Simulation summary

Experiment gives unstrained Li3Sb (Fm-3m) a volume of 17.75 Å³/atom (diffraction). With PBEsol+D3(BJ), we obtain for Li3Sb (space group Fm-3m, #225) (+1.6% biaxial strain in the (001) plane) a mean atomic volume of 16.3 A^3/atom. Calculations on Al3CdSr2 (space group R-3m, #166) with r²SCAN yield a mean atomic volume of 24.5 A^3/atom. Calculations on CoMgSi2 (space group Cmcm, #63) with PBE yield a mean atomic volume of 13.9 A^3/atom. Calculations on Li3NiSbO5 (space group P-1) with r²SCAN+U yield a mean atomic volume of 9.4 A^3/atom. With PBE, we obtain for AlSc2Li (space group Fm-3m, #225) a mean atomic volume of 20.1 A^3/atom. Calculations on SnZnCs2 (space group Cmcm, #63) with r²SCAN yield a mean atomic volume of 44.1 A^3/atom. With r²SCAN+rVV10, we obtain for AlBe4AsSe4 (space group I-4, #82) a mean atomic volume of 18.2 A^3/atom. Calculations on CaSr3S4 (space group Pm-3m, #221) with PET-OMAD-S (machine-learned potential) yield a mean atomic volume of 25.6 A^3/atom. In the lab, V (Im-3m) shows a volume of 13.89 Å³/atom (diffraction). Calculations on V (space group Im-3m, #229) with PET-MAD-S 1.6 (machine-learned potential) yield a mean atomic volume of 13.5 A^3/atom. Experiment gives GeTe (Fm-3m) at ambient pressure a volume of 27.16 Å³/atom (diffraction). With PET-OMAD-S (machine-learned potential), we obtain for α-GeTe (at 3 GPa) a mean atomic volume of 24.4 A^3/atom. With r²SCAN, we obtain for GaYScN3 (space group P3m1, #156) a mean atomic volume of 11.8 A^3/atom. With optB86b-vdW, we obtain for SnInCa3I5 (space group P3m1, #156) a mean atomic volume of 39.1 A^3/atom. With r²SCAN+rVV10, we obtain for delafossite TaAgN2 (space group R-3m, #166) a mean atomic volume of 13.3 A^3/atom. In experiments on AlLiH4 (P21/c), the volume is 11.47 Å³/atom (diffraction). With r²SCAN, we obtain for AlLiH4 (space group P3_121, #152) a mean atomic volume of 13.0 A^3/atom. Calculations on SnGeO4 (space group Cmmm) with PBEsol yield a mean atomic volume of 10.8 A^3/atom. In experiments on CdTi (P4/nmm), the volume is 18.88 Å³/atom (diffraction). With PBEsol, we obtain for CdTi (space group P4/nmm, #129) a mean atomic volume of 18.2 A^3/atom. With PBEsol, we obtain for InNaO2 (space group R-3m, #166) (+1.2% biaxial strain in the (0001) plane) a mean atomic volume of 12.6 A^3/atom. Calculations on V2LaSrO6 (space group Fm-3m, #225) with r²SCAN yield a mean atomic volume of 11.6 A^3/atom. Calculations on Rh2Te (space group Fm-3m, #225) with r²SCAN yield a mean atomic volume of 18.1 A^3/atom. Experimentally, Cd (P63/mmc) has a volume of 21.59 Å³/atom (diffraction). Calculations on Cd (space group Cmcm, #63) with PBEsol yield a mean atomic volume of 21.0 A^3/atom. With PBE, we obtain for NaLi4 (space group I4/m) a mean atomic volume of 23.5 A^3/atom. Calculations on LiK2PS4 (space group P-42m, #111) with HSE06 yield a mean atomic volume of 44.0 A^3/atom. With r²SCAN, we obtain for Pt4CaBaLi4 (space group P4/mmm, #123) a mean atomic volume of 19.4 A^3/atom. Calculations on Re3Se4Cl (space group P-1, #2) with PBE yield a mean atomic volume of 25.1 A^3/atom. With r²SCAN, we obtain for FeSbTe (space group P2_1/c, #14) (no spin) a mean atomic volume of 20.4 A^3/atom. With r²SCAN, we obtain for LaRu2Ga2B (space group P4/mmm) a mean atomic volume of 16.5 A^3/atom. Experimentally, HoAu2 (I4/mmm) has a volume of 20.15 Å³/atom (diffraction). Calculations on HoAu2 (space group I4/mmm) with PBE yield a mean atomic volume of 21.0 A^3/atom. Calculations on Cs2SeF6 (space group Fm-3m, #225) with r²SCAN+rVV10 yield a mean atomic volume of 20.0 A^3/atom. With PBEsol, we obtain for PdPtSn2 (space group P-3m1) a mean atomic volume of 19.9 A^3/atom. Calculations on MoTiN2 (space group P4/mmm, #123) with r²SCAN yield a mean atomic volume of 9.8 A^3/atom. With r²SCAN+rVV10, we obtain for CsYHgO3 (space group Cmcm) a mean atomic volume of 20.5 A^3/atom. With PBEsol, we obtain for Ga3P2As (space group I-4m2) a mean atomic volume of 20.9 A^3/atom.